cubic ordered Hf₀.₅Ti₀.₅F₃ (Fm3̄m) by DFT-r2SCAN -> maximum magnetic moment on an individual atom 1.37 Bohr magnetons, μ_0M_s 0.00 T, energy of the lowest non-ferromagnetic order relative to the ferromagnetic state -3 meV per magnetic atom
triclinic YbSiBr₆ (P1) by r2SCAN+rVV10 (remark: the magnetic order is undecided) -> maximum magnetic moment on an individual atom 0.49 Bohr magnetons, μ_0M_s 0.02 T, absolute value of the spin polarization at E_F 100 %, energy of the lowest non-ferromagnetic order relative to the ferromagnetic state 0.0 meV per magnetic atom
tetragonal CuCoAuSe₃ (P4/nmm) by r2SCAN+rVV10 -> maximum magnetic moment on an individual atom 1.58 Bohr magnetons, μ_0M_s 0.00 T, absolute value of the spin polarization at E_F 0.00 %, energy of the lowest non-ferromagnetic order relative to the ferromagnetic state -53 meV per magnetic atom
orthorhombic Na₂VO₃ (Cmc2₁) by r2SCAN+U (remark: the magnetic order is undecided) -> maximum magnetic moment on an individual atom 0.73 Bohr magnetons, μ_0M_s 0.16 T, energy of the lowest non-ferromagnetic order relative to the ferromagnetic state 0.0 meV per magnetic atom
triclinic (H₃O)PbFe₅(HSO₄)₆(SO₄)₆ (P1) by r2SCAN+U+rVV10 (remark: the magnetic order is undecided) -> maximum magnetic moment on an individual atom 4.05 Bohr magnetons
tetragonal Ti₃Mn₄AlH (I4̄m2) by DFT-r2SCAN -> maximum magnetic moment on an individual atom 3.36 Bohr magnetons, μ_0M_s 0.00 T, absolute value of the spin polarization at E_F 0.00 %
Ba24FeZr5O36 (P1) by DFT-r2SCAN (remark: the magnetic order is undecided) -> maximum magnetic moment on an individual atom 3.04 Bohr magnetons, μ_0M_s 0.04 T, energy of the lowest non-ferromagnetic order relative to the ferromagnetic state 0.0 meV per magnetic atom
YZrMn2C2 (P-4m2) by r2SCAN+rVV10 -> maximum magnetic moment on an individual atom 2.70 Bohr magnetons, μ_0M_s 0.00 T, absolute value of the spin polarization at E_F 0.00 %, energy of the lowest non-ferromagnetic order relative to the ferromagnetic state -138 meV per magnetic atom
monoclinic VO₂ (P2₁/c) by DFT-r2SCAN -> maximum magnetic moment on an individual atom 0.86 Bohr magnetons, μ_0M_s 0.40 T, energy of the lowest non-ferromagnetic order relative to the ferromagnetic state 49 meV per magnetic atom
trigonal MnCoNi₂Ge₂ (P3̄m1) by DFT-r2SCAN -> maximum magnetic moment on an individual atom 3.66 Bohr magnetons, μ_0M_s 0.00 T, absolute value of the spin polarization at E_F 0.00 %, energy of the lowest non-ferromagnetic order relative to the ferromagnetic state -47 meV per magnetic atom
rhombohedral CoCr(BO₃)₂ (R3̄) by r2SCAN+U -> maximum magnetic moment on an individual atom 2.46 Bohr magnetons, μ_0M_s 0.00 T, energy of the lowest non-ferromagnetic order relative to the ferromagnetic state -11 meV per magnetic atom
hexagonal CrMnSi₄ (P6₂22) by DFT-r2SCAN (remark: the magnetic order is undecided) -> maximum magnetic moment on an individual atom 1.27 Bohr magnetons, μ_0M_s 0.17 T, absolute value of the spin polarization at E_F 100 %, energy of the lowest non-ferromagnetic order relative to the ferromagnetic state 2 meV per magnetic atom
TaCo3CuAs4 (P4/nmm) by r2SCAN+rVV10 -> maximum magnetic moment on an individual atom 0.91 Bohr magnetons, μ_0M_s 0.01 T, absolute value of the spin polarization at E_F 4 %
Ru2P2Se (P21) by r2SCAN+rVV10 (remark: the magnetic order is undecided) -> maximum magnetic moment on an individual atom 0.11 Bohr magnetons, absolute value of the spin polarization at E_F 7 %, energy of the lowest non-ferromagnetic order relative to the ferromagnetic state 1 meV per magnetic atom
orthorhombic Y₂Co₂Zn (Immm) by DFT-r2SCAN -> maximum magnetic moment on an individual atom 1.43 Bohr magnetons, μ_0M_s 0.26 T, absolute value of the spin polarization at E_F 16 %, energy of the lowest non-ferromagnetic order relative to the ferromagnetic state 24 meV per magnetic atom
monoclinic perovskite BiMnO₃ (C2/c) by r2SCAN+U -> maximum magnetic moment on an individual atom 4.01 Bohr magnetons, μ_0M_s 0.76 T, energy of the lowest non-ferromagnetic order relative to the ferromagnetic state 19 meV per magnetic atom [experimental value: saturation moment per atom = 0.72 μB (monoclinic distorted perovskite, ceramic, 5 K, magnetometry); BiMnO3 (monoclinic perovskite, C2): ordered moment = 3.2 μB (for Mn, 20 K, neutron powder diffraction)]
tetragonal BaMnC (P4/nmm) by r2SCAN+rVV10 -> maximum magnetic moment on an individual atom 2.00 Bohr magnetons, μ_0M_s 0.00 T, absolute value of the spin polarization at E_F 0.00 %, energy of the lowest non-ferromagnetic order relative to the ferromagnetic state -22 meV per magnetic atom
NbVS3 (P312) by r2SCAN+rVV10 (remark: the magnetic order is undecided) -> maximum magnetic moment on an individual atom 1.76 Bohr magnetons, μ_0M_s 0.00 T, absolute value of the spin polarization at E_F 0.00 %